Calculated properties

Within r²SCAN+rVV10 with HSE06 band edges, the yttrium fluoride (010)–strontium (111) interface is found to have an n-SBH of 2.11 eV.
Ta2Nb4C3S3 (C2/c, No. 15) was studied in r2SCAN, where its DOS at the Fermi level equals 0.43 per eV per atom.
Within HSE06, CsLiFeCrV2O9 (P21/m) is found to have a computed band gap of 3.1 eV.
KAgF3 (Pnma) was studied in r2SCAN, where its average phonon frequency equals 186 cm-1, its Debye temperature θ_D from the average phonon frequency equals 357 K, its max. phononic bandgap width equals 7 cm-1, its zero-point energy (ZPE) equals 34.6 meV/atom and its c_V(298 K) equals 0.562 J/g·K.
Within r2SCAN, Zr6ZnC4 (Cmcm, No. 63) is found to have an imaginary part of the dielectric constant due to interband transitions at 3 eV of 12 and an imaginary part of the dielectric constant due to interband transitions at 5 eV of 8.9.
Within r²SCAN+rVV10, the (11-1) facet of ordered CuIn0.5Ga0.5TeSe (C2, No. 5) (outermost layer Se, subsurface In, from the bulk band edges) is found to have a surface EA of 4.7 eV.
When ZrFe2 (Fd-3m) is measured, the net moment is 1.05 μB/atom (at 4.2 K). Within PBEsol, C15 ZrFe2 (Fd-3m) is found to have a magnetic moment of 1.0 Bohr magnetons per atom.
Within r2SCAN, Ca2Ag2In3 (C2/m, No. 12) is found to have a 3d-projected local density of states at the Fermi level per eV per calcium atom of 0.43, a 4d-projected local density of states at the Fermi level per eV per silver atom of 0.047, a 5s-projected local density of states at the Fermi level per eV per indium atom of 0.061 and a 5p-projected local density of states at the Fermi level per eV per indium atom of 0.43.
BaIr5B3 (C2/c, No. 15) was studied in r2SCAN, where its magnetic moment equals 0.0 Bohr magnetons per atom.
La2NiSi2 (C2/m, No. 12) was studied in r2SCAN, where its intraband plasma frequency equals 1.56 eV, its Fermi velocity v_F (rms) equals 2.28 ×10⁵ m/s, its interconnect figure of merit ρλ equals 50.9 ×10⁻¹⁶ Ω m², its smallest intraband plasma frequency equals 1.23 eV, its ħω_p (max) equals 1.71 eV and its resistivity–mean free path product along the best axis equals 42.4 ×10⁻¹⁶ Ω m².
Within LDA, NbTi2Te6 (C2/m, No. 12) is found to have a density of states N(E) averaged over approximately E_F ± 0.2 eV of 0.671 states/eV per atom.
Mg14NiMnO16 (P4/mmm, No. 123) (temperature: 300 K) was studied in r²SCAN+U, where its cubic force at classical thermal amplitudes (% of harmonic) equals 13 and its 100 × τ_4ph⁻¹/τ_total⁻¹ for heat-carrying modes equals 5.
SbAsTe3 (C2/m, No. 12) was studied in r2SCAN, where its high-frequency dielectric constant ε_∞ (r2SCAN) equals 33.78.
Li2AgPuBr8 (P-1) was studied in r²SCAN+U, where its mean Bader effective charge Q_B of Li equals 0.91 e, its mean Bader effective charge Q_B of Ag equals 0.65 e, its mean Bader effective charge Q_B of Pu equals 2.11 e and its mean Bader effective charge Q_B of Br equals -0.57 e.
C4H5N2SCl (Cmcm, No. 63) was studied in r²SCAN+rVV10, where its heat of formation equals -0.2 eV per atom.
the junction between CdxZn1−xO (x = 0.125) and MgxZn1−xO (x = 0.1875) grown on ZnO(0001) was studied in HSE06 + spin-orbit coupling (remark: this method failed a lab check: barrier for holes), where its valence-band offset (first layer minus the second layer) equals 0.186 eV.
stannite-type CuMn2InSe4 (under uniaxial strain of -1% in the [110] direction) was studied in MACE-MPA-0 (machine-learned potential), where its E_strain equals 0.319 meV/atom and its tension-positive uniaxial stress equals -0.398 GPa.
Within r2SCAN, 4H-germanium carbide (under uniaxial strain of -3% in the [0001] direction) is found to have an electron effective mass of 0.34 m_0.
WNi6Pd (P4/mmm, No. 123) was studied in r2SCAN, where its heat of formation equals 0.0 eV per atom.
Within r2SCAN, Ni2CuAu (I-4m2, No. 119) is found to have a total m_s (with SOC) of 1.27 μB per formula unit.
Cr(SeO3)2 (P2_1/c, No. 14) was studied in r²SCAN+U, where its incompressibility equals 36 GPa.
Within r²SCAN+rVV10 shifted to the HSE06 gap, PdIBr4 (P-1, No. 2) is found to have a computed onset–gap separation (E_onset − E_gap) of 0.06 eV, a threshold energy for direct absorption of 10 per micrometer of 2.02 eV, a 589 nm absorption coefficient due to k-conserving transitions of 16 per μm and an ideal solar cell efficiency for a 0.5 μm thick absorber with direct absorption only of 30.0 %.
FeAlF6 (R-3, No. 148) was studied in r²SCAN+U, where its largest sphere-integrated spin magnetic moment equals 4.13 Bohr magnetons.
Within r2SCAN, SrGaAlS4 (P4/nbm, No. 125) is found to have a vibrational contribution to the free energy at 50 K of 42 meV/atom, a vibrational contribution to the free energy at 100 K of 39 meV/atom, a vibrational contribution to the free energy at 200 K of 24 meV/atom, a vibrational contribution to the free energy at 298 K of -1 meV/atom, a vibrational contribution to the free energy at 600 K of -118 meV/atom and a vibrational contribution to the free energy at 1000 K of -332 meV/atom.